Experimental results

- Na4UO5 (I4/m, 20 atoms per cell): unit-cell volume (experimental) 265 Å³
- RbI (Fm-3m, 8 atoms per cell): unit-cell volume (experimental) 395.4 Å³
- Ga2MnNi (cubic austenite, Fm-3m, Z = 4): unit-cell volume (experimental) 199.2 Å³
- CrTe (NiAs type, P63/mmc, 4 atoms per cell): unit-cell volume (experimental) 86.57 Å³
- NdSb (rock salt, Fm-3m, 8 atoms per cell): unit-cell volume (experimental) 252.3 Å³
- Dy (hcp, P63/mmc, 2 atoms per cell, 293 K, X-ray diffraction): unit-cell volume (experimental) 63.23 Å³
- K3Na(FeO4)2 (glaserite type, P-3m1, 14 atoms per cell, powder X-ray diffraction): unit-cell volume (experimental) 221.8 Å³
- Cs2KTiF6 (Fm-3m, 40 atoms per cell, diffraction): unit-cell volume (experimental) 757.3 Å³